crystal	symmetry	system	lab value	functional	result
perovskite YTiO3	-	-	a = 5.672 Å (295 K, X-ray diffraction, on the paper's own axes)	DFT-HSE06	a 5.699 angstrom; unit cell dimension b 7.591 angstrom; c 5.317 angstrom
lithium orthotantalate	I-43m	-	-	DFT-r2SCAN	ε∞ (r2SCAN) 3.51
Fe2Ni7	P-31m	-	-	r2SCAN+SOC	magnetic polarization J (spin only) 1.28 T
delta-tungsten trioxide	-	at 600 K	-	DFT-r2SCAN	phonon thermal conductivity along the a axis 4.8 W/mK; phonon thermal conductivity along b 3.8 W/mK; lattice part of the thermal conductivity along c 3.1 W/mK
La6Mg23C	Fm-3m	-	-	DFT-r2SCAN	average atomic basin volume of lanthanum from Bader analysis 28.7 Å3; average atomic basin volume of magnesium from Bader analysis 24.9 Å3; average atomic basin volume of carbon from Bader analysis 19.9 Å3
La5Ti2O12(001)	C2/m	top layer half a plane of La, then 2 O	-	DFT-r2SCAN	outward relaxation of surface La atoms relative to the slab center -0.43 angstrom
LaY7O12	C2/c	at 600 K	-	DFT-r2SCAN	phonon thermal conductivity 4.1 W/mK; phonon thermal conductivity of the isotopically pure crystal 4.1 W/mK; lattice thermal conductivity at a grain size of 100 nm 2.9 W/mK; lattice thermal diffusivity αL 1.6 mm²/s; volumetric heat capacity at constant volume 2.56 MJ/(m³ K); heat-capacity-weighted anharmonic linewidth-to-frequency ratio in percent 3.4
C8H8Cl2CoN2S2	C2/c	-	-	r2SCAN+rVV10	minimum nitrogen–hydrogen bond distance d_min 1.02 angstrom; minimum hydrogen–carbon bond distance d_min 1.08 angstrom; minimum nitrogen–carbon bond distance d_min 1.32 angstrom; nearest-neighbour C–C distance 1.39 angstrom; minimum carbon–sulfur bond distance d_min 1.70 angstrom; minimum cobalt–chlorine bond distance d_min 2.24 angstrom
Rb2KAg3Sb2	R-3m	-2% biaxial strain in the (10-10) plane	-	DFT-PBEsol	computed Eg^dir 1.243 eV
CrGeTe3	R-3	-	-	rev-vdW-DF2	interlayer sliding barrier 2.18 meV/Å^2; interlayer sliding barrier (at the harder gap if there are two) 2.18 meV/Å^2
La4In3Sn	I4/mmm	-	-	DFT-r2SCAN	average net Bader charge per La atom 1.20 e; average net Bader charge per In atom -1.13 e; average net Bader charge per Sn atom -1.44 e
LiVWO6	Cm	-	-	DD-r2SCANH with spin-orbit coupling	excess of the smallest direct bandgap over the fundamental bandgap at the DD-r2SCANH level 0.03 eV
Rb2O2H2SeCl4	Cmc21	free holes	-	r2SCAN+SOC	Seebeck coefficient at 900 K and a carrier concentration of 1e+18 cm⁻³ 748 μV/K; Seebeck coefficient at 900 K and a carrier concentration of 1e+19 cm⁻³ 549 μV/K; Seebeck coefficient at 900 K and a carrier concentration of 1e+20 cm⁻³ 351 μV/K; Seebeck coefficient at 900 K and a carrier concentration of 1e+21 cm⁻³ 156 μV/K
Al2Ge	P-3m1	-	-	rVV10	lowest zone-center optical phonon frequency (negative if imaginary) 162.2 1/cm
Fm-3m KF(100) on Immm Li2PdO2(001), fit 2	-	-	-	r2SCAN+rVV10 with HSE06 band edges	VBM of the film relative to the substrate -4.53 eV; CBM of the film relative to the substrate 0.628 eV
La5Ag2Si2	Cmce	-	-	DFT-r2SCAN	cell volume per atom 28.8 Å3/atom